Q: What does DFT-HSE06 give for NiH2F6 (space group #15)?
A: The sizes of the largest moments within atomic spheres (Ni) is 1.77 μB.

Task: estimate the DFT-r2SCAN result for Hf2ZrIr3 (space group #65).
Answer: interband ε2 (3 eV) 13 and interband ε2 (5 eV) 14

Q: What does DFT-r2SCAN give for Y2Fe5Ni3B2 (space group #183)?
A: The volume is 12.9 Å³ per atom.

Q: What does DFT-r2SCAN give for NiCr3S6 (space group #148)?
A: The vibrational free energy (50 K) is 43 meV/atom, the vibrational free energy (100 K) is 41 meV/atom, the vibrational free energy (200 K) is 28 meV/atom, the vibrational free energy (298 K) is 6 meV/atom, the vibrational free energy (600 K) is -104 meV/atom and the vibrational free energy (1000 K) is -307 meV/atom.

Task: estimate the DFT-HSE06 result for MgHg2ZnTe4 (space group #156).
Answer: calculated band gap 0.86 eV

Q: What does r2SCAN+rVV10 give for ZrSe3 (001) on top of Ba2ZnBi2 (011)?
A: The work of separation is 1.01 J/m², the shortest distance across is 2.58 Å and the interface dipole is 1.19 eV.

As measured, Bi2TeSe2 (skippenite, R-3m) has a density of 7.94 g/cm³ (calculated from X-ray cell). As measured, Bi2TeSe2 (alloy, R-3m) has a band gap of 0.25 eV (ARPES at 10-80 K).
Task: estimate the HSE06+D3 result for Bi2TeSe2 (space group R-3m).
Answer: calculated least direct gap 0.16 eV, density 8.11 g/cm³ and energy above competing phases 5 meV/atom

Task: estimate the r2SCAN+DMFT at 600 K with a fixed double counting result for Fe3Al (space group Fm-3m).
Answer: magnetic ions' share of the states at the poorer edge of the gap by DMFT, taken as 0 if there is no gap or a wide band sets it 0.00 % and mean lasting moment of the Fe atoms by DMFT 1.17 μB

Q: What does r2SCAN+rVV10 give for BiInOF4 (space group P21/c)?
A: The density is 7.25 g/cm³ and the cohesive energy is 4.12 eV/atom.

Task: estimate the DFT-r2SCAN result for kesterite Cu2ZnSnSe4 (space group I-4) (at 300 K).
Answer: frequency below which heat is carried (50%) 26 cm-1 and frequency below which heat is carried (90%) 69 cm-1

Q: What does r2SCAN+rVV10 give for scandium(III) telluride (space group #167)?
A: The electrons per atom (filled shells, Sc 3d) is 1.7, the band centre from the valence band top (filled shells, Sc 3d) is -2.59 eV, the electrons per atom (filled shells, Te 5s) is 1.8, the band centre from the valence band top (filled shells, Te 5s) is -11.02 eV, the electrons per atom (filled shells, Te 5p) is 4.7 and the band centre from the valence band top (filled shells, Te 5p) is -2.60 eV.

Q: What does DFT-HSE06 give for Ca2Os2O7 (space group #227)?
A: The formation energy is -1.82 eV per atom.

Task: estimate the r2SCAN+rVV10 result for BaZnSe2 (space group #62).
Answer: field gradient Vzz (Ba) -3.55 ×10²¹ V/m², field gradient's asymmetry (Ba) 0.75, quadrupole coupling size (Ba) 20.3 MHz, highest NQR line (Ba) 11.0 MHz, field gradient Vzz (Zn) -5.49 ×10²¹ V/m² and field gradient's asymmetry (Zn) 0.06

Q: What does DFT-r2SCAN give for La3SbS6 (space group Cmc21) (remark: signs depend on the cell's orientation)?
A: The second-harmonic coefficient (d33) is -57.2 pm/V, the second-harmonic coefficient (d32) is -25.9 pm/V and the second-harmonic coefficient (d31) is 5.72 pm/V.

Task: estimate the AM05 result for V_{Cs}[0] in CsCuZrSe3 (space group #63) (periodic cell with 36 atoms).
Answer: calculated widest gap near the Fermi level 0.396 eV and calculated gap between filled and empty levels 0.000 eV

Task: estimate the r2SCAN with HSE06 band edges result for La_{Sr} in SrZnSn(PO4)2 (space group #2) (in the growth regime where the defect forms most readily).
Answer: formation energy with Fermi level at valence band top (charge +1) -1.59 eV, formation energy with Fermi level at valence band top (charge 0) 1.22 eV and formation energy with Fermi level at valence band top (charge -1) 5.11 eV

Q: What does r2SCAN+rVV10 give for Ca5Sn2As6 (space group #55)?
A: The electron density of states mass is 0.18 m_e, the effective density of conduction states at 300 K is 1.9e+18 per cm³, the distance to the next conduction band is 0.25 eV, the hole mass is 0.39 m_e, the hole density of states mass is 0.72 m_e and the effective density of valence states at 300 K is 1.5e+19 per cm³.

Task: estimate the DFT-HSE06 result for NaPdInF6 (space group P-31c).
Answer: calculated least direct gap 4.65 eV

Q: What does DFT-r2SCAN give for BaCrIO6 (space group P312)?
A: The volume is 14.9 Å³ per atom.

Task: estimate the DFT-r2SCAN result for Cs2NaTiOF5 (space group #107).
Answer: formation energy -3.29 eV per atom

Q: What does DFT-PBEsol give for Al4SbAs3 (space group P21) (remark: doubtful: differences from other cells or methods may come from unequal k-meshes, smearings or other settings)?
A: The highest zone-centre vibration of the computed cell is 340.2 cm⁻¹.

Q: What does DFT-r2SCAN give for Y3Rh2AgIn3 (space group #189)?
A: The states at the Fermi level per eV per atom of its element (Y 4d) is 0.73, the states at the Fermi level per eV per atom of its element (Rh 4d) is 0.45, the states at the Fermi level per eV per atom of its element (Ag 4d) is 0.054, the states at the Fermi level per eV per atom of its element (In 5s) is 0.035 and the states at the Fermi level per eV per atom of its element (In 5p) is 0.66.

Task: estimate the vdW-DF-C09 result for V_{K}[0] (site 2 of 2) in K4Cu2AsSb (space group #38) (periodic cell with 32 atoms).
Answer: calculated widest gap near the Fermi level 1.061 eV and calculated gap between filled and empty levels 0.000 eV

Task: estimate the DFT-r2SCAN result for Sr2ZnSn2 (space group C2/m).
Answer: interband ε2 (3 eV) 15 and interband ε2 (5 eV) 4.8

Task: estimate the DFT-r2SCAN result for Hf4C2AsS (space group #187).
Answer: formation energy -1.29 eV per atom

Task: estimate the DFT-PBEsol result for Al2NP (space group #26).
Answer: lowest optical phonon at the zone centre (negative if imaginary) 130.2 cm⁻¹

Task: estimate the r2SCAN+rVV10 result for LiCa2NpSe4 (space group #10).
Answer: energy above hull 25 meV/atom, cohesive energy 4.71 eV/atom, density 5.27 g/cm³ and formation energy with spin-orbit coupling -1.966 eV/atom

Task: estimate the r2SCAN with spin–orbit coupling result for mobile electrons in skutterudite cobalt triarsenide (remark: The undoped crystal's own electrons and holes change the coefficient by 10 μV/K or more up to 10¹⁹ per cm³ at 300 K, up to 10²⁰ at 600 K and up to 10²⁰ at 900 K, and the second set's often at heavier doping and lower temperature too. Those values, of which some even have their sign reversed, hang on the gap, and on giving electrons and holes the same relaxation time. r2SCAN usually makes a gap too narrow. HSE06 gives these bands a gap of 0.58 eV).
Answer: highest power factor over relaxation time (300 K) 28 ×10¹⁰ W/(m K² s), highest power factor over relaxation time (600 K) 49 ×10¹⁰ W/(m K² s) and highest power factor over relaxation time (900 K) 71 ×10¹⁰ W/(m K² s)

Task: estimate the DFT-r2SCAN result for PdPt2Sn4 (space group R-3m).
Answer: mean Bader basin volume (Pd) 19.8 Å³, mean Bader basin volume (Pt) 23.6 Å³ and mean Bader basin volume (Sn) 20.4 Å³

Q: What does r2SCAN+rVV10 with HSE06 band edges give for F on O's site in C10H6N2O4 (space group P-1) (site 2i at 0.29 0.43 0.92, in equilibrium with the phases into which the crystal would decompose) (remark: further charges may be stable)?
A: The formation energy with Fermi level in mid gap is 1.01 eV.

Q: What does r2SCAN+rVV10 give for Y6NiBi2 (space group #189)?
A: The states at Fermi level with spin-orbit coupling is 0.56 per eV per atom.

Q: What does DFT-r2SCAN give for NiPt3Ge4 (space group Pm)?
A: The permittivity at 633 nm (ε1) is 7.1 and the permittivity at 633 nm (ε2) is 22.